Computed values

HSE06 run on CrB2O6 (space group I-42m) finished: computed min. direct gap = 2.56 eV
r2SCAN run on RbPbCl3 (rubidium lead trichloride) (space group Im-3) finished: computed min. direct gap = 2.93 eV
r²SCAN+U run on Ag2CrF6 (space group C2/m) finished: computed min. direct gap = 0.29 eV
r2SCAN run on Nb2O5 (niobia) (space group C2) finished: computed min. direct gap = 2.87 eV; vs observed: Nb2O5 (orthorhombic T-phase, Pbam): band gap = 3.42 eV (powder, UV-vis spectroscopy)
HSE06 run on KPd2F6 (space group R-3) finished: computed min. direct gap = 2.27 eV, mass per unit volume = 4.27 g/cc, energy above the convex hull of competing phases = 50 meV atom⁻¹
HSE06 run on Li2Y2CdTe5 (space group P3m1) finished: computed min. direct gap = 2.03 eV, mass per unit volume = 5.01 g/cc, energy above the convex hull of competing phases = 28 meV atom⁻¹
HSE06 run on stibioclaudetite (SbAsO3) (space group P21/c) finished: computed min. direct gap = 4.59 eV, computed E_gap with SO coupling = 4.47 eV
HSE06 run on Cs2CdIBr3 (space group P4/nmm) finished: computed min. direct gap = 3.30 eV
HSE06 run on KOCN (potassium isocyanate) (space group Ima2) finished: computed min. direct gap = 6.47 eV
r2SCAN run on Li2GeWN4 (space group Pmn21) finished: computed min. direct gap = 2.80 eV
HSE06 run on Ca4YO(BO3)3 (yttrium calcium oxoborate) (space group Cm) finished: computed min. direct gap = 6.25 eV
HSE06 run on NaZn3ScS5 (space group P-3m1) finished: computed min. direct gap = 3.43 eV
r²SCAN0 run on Cs2CaBeF6 (space group Fm-3m) finished: computed min. direct gap = 11.08 eV, mass per unit volume = 4.89 g/cc, energy above the convex hull of competing phases = 252 meV atom⁻¹
HSE06 run on Cs2AuO2I (space group P21/m) finished: computed min. direct gap = 3.77 eV
r²SCAN+U run on Li3MoF6 (space group R32) finished: computed min. direct gap = 4.83 eV
HSE06 run on InRhI6 (space group R-3) finished: computed min. direct gap = 1.27 eV
HSE06 run on KPH2Se2 (space group C2/c) finished: computed min. direct gap = 3.51 eV, computed E_gap with SO coupling = 3.49 eV
r2SCAN run on KGaMo2O8 (space group P-3) finished: computed min. direct gap = 4.51 eV
HSE06 run on NaLi5B2N4 (space group P-1) finished: computed min. direct gap = 4.49 eV, mass per unit volume = 1.83 g/cc
r²SCAN+U run on MnUF6 (space group Fm-3m) finished: computed min. direct gap = 1.30 eV
HSE06 run on Tl2Cu2SiS4 (space group Ibam) finished: computed min. direct gap = 2.17 eV
HSEsol run on KNa2Be3Sb3 (space group P-62m) finished: computed min. direct gap = 1.12 eV, mass per unit volume = 3.58 g/cc, energy above the convex hull of competing phases = 33 meV atom⁻¹
HSE06 run on TlTaS3 (space group Pnma) finished: computed min. direct gap = 1.12 eV; vs observed: band gap = 0.78 eV (chain structure of edge-sharing double octahedra, powder, optical measurement)
HSE06 run on LiSO3F (lithium fluorosulfate) (space group C2/m) finished: computed min. direct gap = 8.18 eV